Computed values

Sc3N in C2/m by r2SCAN -> maximum magnetic moment on an individual atom 0.59 μB, magnetisation μ<sub>0M</sub> 0.00 T, abs(P(E<sub>F</sub>)) 0.00 %, energy change from FM to the most stable non-FM ordering -8 meV per magnetic atom
h-MnScO<sub>3</sub> by r²SCAN+U -> maximum magnetic moment on an individual atom 3.24 μB, magnetisation μ<sub>0M</sub> 0.28 T, energy change from FM to the most stable non-FM ordering -61.2 meV per magnetic atom; vs lab value: ordered moment 4 μB (hexagonal, for Mn, 4.2 K, approximate)
orthorhombic TiIrGe in Ima2, #46 by r2SCAN (remark: the magnetic order is undecided) -> maximum magnetic moment on an individual atom 0.60 μB, magnetisation μ<sub>0M</sub> 0.13 T, abs(P(E<sub>F</sub>)) 29 %, energy change from FM to the most stable non-FM ordering 3 meV per magnetic atom
tetragonal V<sub>3</sub>Cr<sub>5</sub>Ag<sub>2</sub> in P4/nmm, #129 by r2SCAN (remark: the magnetic order is undecided) -> maximum magnetic moment on an individual atom 2.30 μB, magnetisation μ<sub>0M</sub> 0.05 T, abs(P(E<sub>F</sub>)) 49 %
rhombohedral Sc<sub>3</sub>C in R-3m, #166 by r2SCAN -> maximum magnetic moment on an individual atom 0.67 μB, magnetisation μ<sub>0M</sub> 0.00 T, abs(P(E<sub>F</sub>)) 0.00 %, energy change from FM to the most stable non-FM ordering -30 meV per magnetic atom
orthorhombic CuFeRh<sub>2</sub>O<sub>5</sub> in Cmc2<sub>1</sub>, #36 by r²SCAN+U+rVV10 (remark: the magnetic order is undecided) -> maximum magnetic moment on an individual atom 3.33 μB, magnetisation μ<sub>0M</sub> 0.38 T, energy change from FM to the most stable non-FM ordering -58 meV per magnetic atom
monoclinic Fe<sub>4</sub>Ti<sub>2</sub>O<sub>9</sub> in Cc, #9 by r²SCAN+U -> maximum magnetic moment on an individual atom 3.91 μB, magnetisation μ<sub>0M</sub> 0.00 T, energy change from FM to the most stable non-FM ordering -71 meV per magnetic atom
monoclinic MnGeO<sub>4</sub> in P2/c, #13 by r2SCAN -> maximum magnetic moment on an individual atom 2.45 μB, magnetisation μ<sub>0M</sub> 0.00 T, energy change from FM to the most stable non-FM ordering -6 meV per magnetic atom
tetragonal TaCrC in P4/mmm, #123 by r2SCAN -> maximum magnetic moment on an individual atom 2.37 μB, magnetisation μ<sub>0M</sub> 0.00 T, abs(P(E<sub>F</sub>)) 0.00 %, energy change from FM to the most stable non-FM ordering -235 meV per magnetic atom
orthorhombic Cu<sub>2</sub>SiO<sub>4</sub> in Fddd, #70 by r²SCAN+U -> maximum magnetic moment on an individual atom 0.72 μB, magnetisation μ<sub>0M</sub> 0.00 T, energy change from FM to the most stable non-FM ordering -10 meV per magnetic atom
KNaVMoO6 in P4/nmm by r2SCAN (remark: the magnetic order is undecided) -> maximum magnetic moment on an individual atom 0.30 μB, magnetisation μ<sub>0M</sub> 0.00 T, energy change from FM to the most stable non-FM ordering -4 meV per magnetic atom
triclinic WMoO<sub>4</sub> in P-1, #2 by r2SCAN -> maximum magnetic moment on an individual atom 0.50 μB, magnetisation μ<sub>0M</sub> 0.00 T, abs(P(E<sub>F</sub>)) 0.00 %
monoclinic Fe<sub>3</sub>Sb<sub>2</sub> in P2<sub>1</sub>/m, #11 by r²SCAN+rVV10 -> maximum magnetic moment on an individual atom 2.87 μB, magnetisation μ<sub>0M</sub> 1.07 T, abs(P(E<sub>F</sub>)) 28 %, energy change from FM to the most stable non-FM ordering 15 meV per magnetic atom
FeCuSn in F-43m by r2SCAN -> maximum magnetic moment on an individual atom 3.17 μB, magnetisation μ<sub>0M</sub> 0.00 T, abs(P(E<sub>F</sub>)) 0.00 %, energy change from FM to the most stable non-FM ordering -119.7 meV per magnetic atom
orthorhombic MgMnB<sub>4</sub> in Pbam, #55 by r2SCAN -> maximum magnetic moment on an individual atom 1.71 μB, magnetisation μ<sub>0M</sub> 0.00 T, abs(P(E<sub>F</sub>)) 0.00 %, energy change from FM to the most stable non-FM ordering -51 meV per magnetic atom
ErCl2 in P63/mmc by vdW-DF-cx (remark: 4f moments left out) -> maximum magnetic moment on an individual atom 0.31 μB, magnetisation μ<sub>0M</sub> 0.00 T, energy change from FM to the most stable non-FM ordering -2 meV per magnetic atom
Ag18Bi5WSe18 in P1 by r²SCAN+rVV10 -> maximum magnetic moment on an individual atom 0.69 μB, magnetisation μ<sub>0M</sub> 0.01 T
BaMn2N2 in P3 by r2SCAN -> maximum magnetic moment on an individual atom 2.98 μB, magnetisation μ<sub>0M</sub> 0.09 T, energy change from FM to the most stable non-FM ordering -267 meV per magnetic atom
tetragonal CaMo<sub>2</sub>O<sub>4</sub> in I-4m2, #119 by r²SCANh -> maximum magnetic moment on an individual atom 1.40 μB, magnetisation μ<sub>0M</sub> 0.00 T
CaFeScO4 in Pmc21 by r²SCAN+U -> maximum magnetic moment on an individual atom 3.98 μB, magnetisation μ<sub>0M</sub> 0.00 T, energy change from FM to the most stable non-FM ordering -83 meV per magnetic atom
monoclinic MgNiZrO<sub>4</sub> in P2, #3 by r²SCAN+U (remark: the magnetic order is undecided) -> maximum magnetic moment on an individual atom 1.66 μB, magnetisation μ<sub>0M</sub> 0.06 T, energy change from FM to the most stable non-FM ordering -101 meV per magnetic atom
cubic ZrCoNi<sub>2</sub>P in F-43m, #216 by r²SCAN+rVV10 -> maximum magnetic moment on an individual atom 2.14 μB, magnetisation μ<sub>0M</sub> 0.29 T, abs(P(E<sub>F</sub>)) 23 %, energy change from FM to the most stable non-FM ordering 34 meV per magnetic atom
orthorhombic Cd<sub>3</sub>MnTe<sub>4</sub> in Pmm2, #25 by r²SCAN+rVV10 -> maximum magnetic moment on an individual atom 4.36 μB, magnetisation μ<sub>0M</sub> 0.00 T, energy change from FM to the most stable non-FM ordering -29 meV per magnetic atom
trigonal TiTaCr in P3m1, #156 by r2SCAN (remark: the magnetic order is undecided) -> maximum magnetic moment on an individual atom 0.80 μB, magnetisation μ<sub>0M</sub> 0.10 T, abs(P(E<sub>F</sub>)) 5 %, energy change from FM to the most stable non-FM ordering 0.0 meV per magnetic atom
orthorhombic Zr<sub>3</sub>Co in Cmcm, #63 by r2SCAN -> maximum magnetic moment on an individual atom 0.86 μB, magnetisation μ<sub>0M</sub> 0.00 T, abs(P(E<sub>F</sub>)) 0.00 %, energy change from FM to the most stable non-FM ordering -14 meV per magnetic atom
orthorhombic MnPd<sub>2</sub> in Pnma, #62 by r2SCAN -> maximum magnetic moment on an individual atom 4.16 μB, magnetisation μ<sub>0M</sub> 0.00 T, abs(P(E<sub>F</sub>)) 0.00 %, energy change from FM to the most stable non-FM ordering -88 meV per magnetic atom; vs lab value: ordered moment 4 μB (orthorhombic, powder, for Mn, sample with 32 at% Mn, neutron diffraction)
triclinic HgSbF<sub>6</sub> in P-1, #2 by r²SCAN+rVV10 -> maximum magnetic moment on an individual atom 0.30 μB, magnetisation μ<sub>0M</sub> 0.00 T, energy change from FM to the most stable non-FM ordering -46 meV per magnetic atom
trigonal BiCo<sub>2</sub>O<sub>6</sub> in P-31m, #162 by r2SCAN (remark: the magnetic order is undecided) -> maximum magnetic moment on an individual atom 0.43 μB, magnetisation μ<sub>0M</sub> 0.17 T, abs(P(E<sub>F</sub>)) 72 %, energy change from FM to the most stable non-FM ordering 4 meV per magnetic atom
rhombohedral Ra<sub>4</sub>ZrRu<sub>3</sub>O<sub>12</sub> in R-3m, #166 by r2SCAN -> maximum magnetic moment on an individual atom 1.13 μB, magnetisation μ<sub>0M</sub> 0.00 T, energy change from FM to the most stable non-FM ordering -46 meV per magnetic atom
trigonal Ba<sub>5</sub>Cr<sub>5</sub>O<sub>14</sub> in P-3m1, #164 by r2SCAN -> maximum magnetic moment on an individual atom 2.26 μB, magnetisation μ<sub>0M</sub> 0.00 T, energy change from FM to the most stable non-FM ordering -83 meV per magnetic atom; vs lab value: ordered moment 1.4 μB (5-layer polytype, for Cr, 5 K, neutron powder diffraction)
FeCoSn4 in I422 by r2SCAN -> maximum magnetic moment on an individual atom 2.54 μB, magnetisation μ<sub>0M</sub> 0.00 T, abs(P(E<sub>F</sub>)) 0.00 %, energy change from FM to the most stable non-FM ordering -7 meV per magnetic atom
triclinic Mn<sub>2</sub>GeSe<sub>5</sub> in P-1, #2 by r²SCAN+rVV10 -> maximum magnetic moment on an individual atom 4.03 μB, magnetisation μ<sub>0M</sub> 0.52 T, abs(P(E<sub>F</sub>)) 88 %, energy change from FM to the most stable non-FM ordering 18 meV per magnetic atom